r2SCAN predicts that Au4HgP10 [R3m] has a density of states at the Fermi energy of 0.44 per eV per atom.
RPBE gives BaEu2ZnO5 [Pnma] a volume of 15.4 A^3/atom. In experiments on it, the volume is 14.48 Å³/atom (diffraction).
r2SCAN shifted to the HSE06 gap gives Na4U3ZrN8 [R-3m] a calculated absorption onset energy minus bandgap of 0.02 eV, an energy at which direct absorption first reaches 10 per micrometre of 2.51 eV, a direct absorption coefficient at 589 nm of 0.00 per μm and a limiting efficiency of a 0.5-micrometre-thick solar cell based on the direct absorption spectrum of 9.8 %.
r2SCAN+rVV10 gives C5H7BrO2 [P212121] a convex hull distance ΔE_hull of 239 meV atom⁻¹, an E_coh of 4.44 eV/atom and a volumetric mass density of 2.04 g/cm^3.
r2SCAN+rVV10 with HSE06 band edges predicts that iron trigallide (001)/ruthenium ditelluride (100) has a valence band offset of the film with respect to the substrate of 0.382 eV and a conduction band offset of the film with respect to the substrate of 0.602 eV.
LDA predicts that B11 TiAu [P4/nmm] (+2.4% uniaxial strain along [001]) has a lowest Γ-point phonon frequency excluding acoustic modes (imaginary reported as negative) of 104.7 cm⁻¹.
r2SCAN+U gives PbFe2(AsO4)2(OH)2 (20-1) [C2/m] (top layer O, then O, As, H and O, from the bulk band edges) a surface EA of 6.23 eV.
HSE06 gives Ru2PtAl4 [R-3m] a mean density of states in a window of roughly ±0.2 eV centred on EF of 0.348 states/eV per atom.
r2SCAN with HSE06 band edges gives a missing Be atom (v_{Be}) in BeAl2SiN4 [I-42m] a number of unpaired spins in charge state -1 of 1 and a number of unpaired spins in charge state -2 of 0.00.
PBEsol gives AuInS4 [C2/m] a volume of 20.0 A^3/atom.
HSE06 gives the (100) surface of TiSnSb [Fddd] (8.2 Å film) a mean density of states in a window of roughly ±0.2 eV centred on EF of 0.502 states/eV per atom.
r2SCAN+rVV10 shifted to the HSE06 gap predicts that C11H11CuNO7 [P-1] has an index of refraction at 589 nm approximately perpendicular to the bc-plane of 1.56, a n (λ = 589 nm, E at 46° to b) of 1.87 and a refractive index (589 nm, 29° from c) of 2.08.
r2SCAN gives BaGa4O7 [P63/m] a combined compliance S11 + S12 (0 K) of 3.17 1/TPa, an elastic compliance S13 at 0 K of -0.94 1/TPa and an elastic compliance S33 at 0 K of 4.27 1/TPa.
r2SCAN+rVV10 gives C11H10Br2O2 [P-1] an average QTAIM charge of C of 0.17 e, an average QTAIM charge of H of 0.08 e, an average QTAIM charge of O of -1.19 e and an average QTAIM charge of Br of -0.12 e.
r2SCAN+rVV10 predicts that an O dopant on a F site (O_{F}) (site 1 of 3) in NiBF5 [C2/c] (1 out of 20) (remark: not the ground state) has a ΔE_sub of 2.87 eV.
r2SCAN gives a neutral missing Ti atom (Va_{Ti}) in BaTiV2O8 [P-3m1] (Ti-rich) a defect formation energy without geometry optimisation of 18.31 eV and a ΔM_tot of 2 μ_B.
r2SCAN+rVV10 gives Tl5Nb4Se8 [R3m] a volume of 25.1 A^3/atom.
r2SCAN predicts that the (10-11) surface of Na3Bi [P-3c1] (10.3 Å film) has a γ_surf of 0.46 J/m2.
r2SCAN gives CaFeRhGe2 [I-4m2] a plasma frequency ωp of 2.27 eV, a root mean square (RMS) electron velocity on the Fermi surface of 3.10 ×10⁵ m/s, a ρ0λ product of 31.2 ×10⁻¹⁶ Ω m², a lowest Drude plasma frequency of 1.94 eV, a largest principal value of ωp of 2.41 eV and a product of resistivity and electron mean free path along the most favourable axis of 26.5 ×10⁻¹⁶ Ω m².
r2SCAN gives Cu2BeSiTe4 [I-4] a formation energy from the elements of -0.21 eV/atom.
r2SCAN and r2SCAN+rVV10 gives SnS2O6F2 [P21/c] a largest ωLO among the polar modes of 1357 cm⁻¹.
r2SCAN gives La2Pd6AuB [C2/m] a minimum Pd–B interatomic distance of 2.06 Å, a minimum Pd–Au interatomic distance of 2.72 Å and a minimum La–Pd interatomic distance of 2.98 Å.
r2SCAN+rVV10 gives Fm-3m Ag(111) on Fd-3m Bi2Ru2O7(111) a work of separation of 1.29 J/m2 and a smallest cross-interface atomic separation of 2.27 Å.
r2SCAN with HSE06 band edges predicts that an interstitial H atom (H_{i}) in Ba5Pt2O9 [P321] has a trap level Et − Ev (+1/0) of 2.10 eV, a trap depth Ec − Et (+1/0) of 1.57 eV, a trap level Et − Ev (0/−1) of 2.11 eV and a trap depth Ec − Et (0/−1) of 1.56 eV.